Computed values

crystal, space group, case, experiment, method, result
LuNbC2, R-3m, -, -, "PBEsol, harmonic, at constant volume", harmonic heat capacity at 298 K by PBEsol 75.6 J/(mol K)
antifluorite Rb2Te, -, -, -, PET-OMAD-S (machine-learned potential), mean linear thermal expansion coefficient at 300 K 35.56 10⁻⁶/K; mean Grüneisen parameter at 300 K 1.571; heat capacity at constant pressure at 300 K 77.91 J/(mol K); entropy at 298.15 K 166.65 J/(mol K)
Ba7Sr2CaO10, Pmm2, -, -, "a learned potential, harmonic, at constant volume, on a structure that the potential relaxed and DFT didn't", harmonic heat capacity at 298 K by a learned potential 458 J/(mol K)
rhombohedral BiAlO3, -, element: Bi, -, "PBEsol, harmonic, at constant volume", harmonic heat capacity at 298 K by PBEsol 96.0 J/(mol K)
YbCuAs, P63/mmc, -, -, "PBEsol, quasi-harmonic to first order, at constant pressure, with the electrons' part, if any", heat capacity at constant pressure at 300 K by PBEsol 75.0 J/(mol K)
EuBN, Cmcm, -, -, "r2SCAN, harmonic, at constant volume", harmonic heat capacity at 298 K by r2SCAN 56.4 J/(mol K)
Li6LaPd8Ga2, I4/mmm, -, -, "a learned potential, quasi-harmonic to first order, at constant pressure, on a structure that the potential relaxed and DFT didn't", heat capacity at constant pressure at 300 K by a learned potential 389 J/(mol K)
BaAc2PdO5, P4/mbm, element: Ba, -, "r2SCAN, harmonic, at constant volume", harmonic heat capacity at 298 K by r2SCAN 194.4 J/(mol K)
Cd4Se3S, P-43m, -, -, PET-OMAD-S (machine-learned potential), mean linear thermal expansion coefficient at 300 K 3.353 10⁻⁶/K; mean Grüneisen parameter at 300 K 0.369; heat capacity at constant pressure at 300 K 191.20 J/(mol K); entropy at 298.15 K 334.64 J/(mol K)
cooperite (PtS), -, -, "heat capacity = 43.4 J/(mol K) (298.15 K, evaluated table of thermochemical data), standard entropy = 55.1 J/(mol K) (298 K)", PET-OMAD-S (machine-learned potential), mean linear thermal expansion coefficient at 300 K 7.598 10⁻⁶/K; mean Grüneisen parameter at 300 K 1.423; heat capacity at constant pressure at 300 K 44.06 J/(mol K); entropy at 298.15 K 59.70 J/(mol K)
LaPrAl2, Fm-3m, -, -, "a learned potential, harmonic, at constant volume, on a structure that the potential relaxed and DFT didn't", harmonic heat capacity at 298 K by a learned potential 94.8 J/(mol K)
Zr2MoAl, Fm-3m, -, -, "PET-OMAD, quasi-harmonic to first order, at constant pressure (on a structure that the potential relaxed and DFT didn't)", heat capacity at constant pressure at 300 K by a learned potential 94.0 J/(mol K)